Within r2SCAN meta-GGA, RuAsP in Pmn21 is found to have an electronic permittivity of 18.68.
Ti3Pt in Pm-3n was studied in GGA-PBEsol, where its volume equals 15.4 Å³/atom. In the lab, it shows a volume of 15.91 Å³/atom (diffraction).